TiC(100) (Fm-3m) contact to ZnSnO3(11-20) (R3c) | r2SCAN+rVV10 with HSE06 band edges (remark: this method failed a lab check: a barrier's change between two metals on one substrate) | electron injection barrier 0.30 eV | hole injection barrier 2.85 eV
Li2Mg2PdAuGa2 in P-4m2 | r2SCAN meta-GGA | Pd 4d contribution to N(EF) in states per eV per Pd atom 0.18 | Au 5d contribution to N(EF) in states per eV per Au atom 0.077 | Ga 4s contribution to N(EF) in states per eV per Ga atom 0.056 | Ga 4p contribution to N(EF) in states per eV per Ga atom 0.64
vanadium molybdenum boride (V2MoB4) in Immm | r2SCAN meta-GGA | shortest B–B distance 1.79 Å | shortest V–B bond length 2.21 Å | shortest Mo–B bond length 2.34 Å
ordered BaSe1.5S0.5 in P1 | r2SCAN+rVV10 | E_hull 24 meV/atom | E_coh per atom 4.24 eV per atom | mass per unit volume 4.69 g/cm³
I4/mcm Mo5Si3(100) on Fm-3m CaSe(100) | r2SCAN+rVV10 | shortest interatomic distance across the interface 2.58 Å | dipole-induced potential shift at the interface 1.29 eV
MnOSe in Pnma | r2SCAN+rVV10 | first moment of the normalized phonon density of states 280 cm-1 | Debye temperature from the mean phonon frequency 537 K | largest phonon band gap 55 cm-1 | ZPVE 52.1 meV/atom | specific heat cv at 298 K 0.420 J/(g K)
C4H6CdClN3O3S in P-1 | r2SCAN+rVV10 | 2p-projected electron count per N site in the occupied bands 3.5 | normalized first moment of the occupied N 2p projected density of states about the VBM -4.69 eV | 1s-projected electron count per H site in the occupied bands 0.7 | normalized first moment of the occupied H 1s projected density of states about the VBM -5.74 eV | 3p-projected electron count per S site in the occupied bands 1.5 | normalized first moment of the occupied S 3p projected density of states about the VBM -6.27 eV
strontium manganese nitride (Sr5Mn2N6) in C2/c | r2SCAN meta-GGA | average electron effective mass 0.84 mₑ
hydronium bisulfate in P2_1/c | HSE06 hybrid DFT | calculated lowest direct bandgap 7.88 eV | calculated SOC-corrected band gap 7.88 eV
SrNi2(AsO4)2 (0001) surface in R-3, terminated by a half layer of Sr over O, from the bulk band edges | r2SCAN+U | CBM depth below vacuum 2.08 eV
potassium dysprosium chloride (KDy2Cl7) in P2_1/c | r2SCAN+rVV10 | modulus of elasticity in shear 6.9 GPa | elastic modulus 18.6 GPa | Poisson ratio 0.35 | mass per unit volume 3.82 g/cm³ | bulk modulus 16.3 GPa | universal anisotropy index A^U 8.6
Sr4SnBi in P4/mmm | r2SCAN meta-GGA | magnetic moment 0.12 μ_B/atom
clinosafflorite (cobalt diarsenide), electron transport | HSE06 + spin-orbit coupling | maximum S²σ/τ at 300 K 32 ×10¹⁰ W/(m K² s) | maximum S²σ/τ at 600 K 79 ×10¹⁰ W/(m K² s) | maximum S²σ/τ at 900 K 120 ×10¹⁰ W/(m K² s)
zirconium titanium carbide (ZrTi2C2) in R-3m, (10-11) surface, terminated by a half layer of Zr over Ti | r2SCAN meta-GGA | mean tensile surface stress (τ11 + τ22)/2 0.9 N/m
SrCoF4 in I41/a | r2SCAN+U | mean atomic spin moment of cobalt including its induced spin density 3 μB
PuFe2AsN in Cmcm | r2SCAN meta-GGA | ΔHf -0.71 eV per atom
Sr3CrSb2O9 in P-3m1 | r2SCAN+U | 2p-projected electron count per O site in the occupied bands 5.1 | occupied O 2p band centre relative to EF -5.23 eV
lithium barium orthosilicate in I-42m, under biaxial strain of -2% in the (100) plane | r2SCAN+rVV10 | calculated minimum direct band gap 5.458 eV
wurtzite beryllium sulphide in P6_3mc, under biaxial strain of +0.75% in the (11-20) plane | r2SCAN meta-GGA (remark: without LO-TO splitting) | top zone-centre optical mode 596 cm-1
intermetallic CaAu2Zn10 in Fmmm | r2SCAN meta-GGA | product of resistivity and electron mean free path along the least favourable axis 15.1 ×10⁻¹⁶ Ω m²
InTaF6 in R-3m | r2SCAN meta-GGA | ΔHf -3.13 eV per atom
barium lanthanum ruthenium oxide (Ba2LaRuO6) in P-1, 4 GPa | AM05 (remark: not the ground state) | maximum local spin moment 1.931 μB [experiment: Ba2LaRuO6 (P-1) at ambient pressure: ordered moment = 1.96 μB (powder, for Ru, neutron diffraction)]
Ni56Mo21Si23 metallic glass | r2SCAN meta-GGA (remark: a learned potential made the glass; this method failed its lab check) | total thermal conductivity κ_tot at 600 K 10.3 W/mK
Hf2N2Se in Immm | r2SCAN + spin-orbit coupling | energy separation of the spin-split valence bands 0.00 meV | valence-band spin-splitting constant 0.00 eV Å | conduction-electron spin splitting 0.00 meV | CB spin-splitting coefficient α 0.00 eV Å
CrB6H16 in P-1 | r2SCAN+rVV10 | mean atomic spin moment of chromium including its induced spin density 4 μB
MoRu in Cmmm | r2SCAN meta-GGA | spectral reflectance R(λ) at 450 nm 65 % | spectral reflectance R(λ) at 550 nm 63 % | spectral reflectance R(λ) at 633 nm 65 % | spectral reflectance R(λ) at 650 nm 65 %
intermetallic Rh3CoNi3Al7 in P1, Ni_Al[0] (site 4 of 7), 28-atom supercell, elemental reference states | OFR2 (remark: doubtful: it includes the strain energy of another functional's geometry) | defect formation energy 1.48 eV
Na2LuMoO4(PO4) in Ibca, Ho substitutional on Na, at the chemical potential limit most favorable to the defect | r2SCAN with HSE06 band edges (remark: further charges may be stable) | charge-state +2 formation energy (EF at the VB maximum) -6.68 eV | charge-state +1 formation energy (EF at the VB maximum) -2.40 eV | charge-state 0 formation energy (EF at the VB maximum) 2.44 eV
tantalum diarsenide in P4/nmm | mBEEF | cell volume per atom 17.1 Å3/atom
Sr2Pd3 in C2/c, Ta substituting for Sr, 1 in 12 | SevenNet-l3i5 (machine-learned potential) | substitution energy 2.52 eV
indium monosulfide in P6_3/mmc | r2SCAN+rVV10 | electric field gradient Vzz at In -11.5 ×10²¹ V/m² | asymmetry parameter of the electric field gradient at In 0.00 | absolute value of the nuclear quadrupole coupling constant of indium 214 MHz | In NQR frequency ν_NQR (highest line) 35.7 MHz | electric field gradient Vzz at S -4.45 ×10²¹ V/m² | asymmetry parameter of the electric field gradient at S 0.00
calcium gold aluminum silicide (Ca2Au3Al4Si2) in Cmmm | r2SCAN meta-GGA | ε″ (interband, 3 eV) 14 | ε″ (interband, 5 eV) 6.2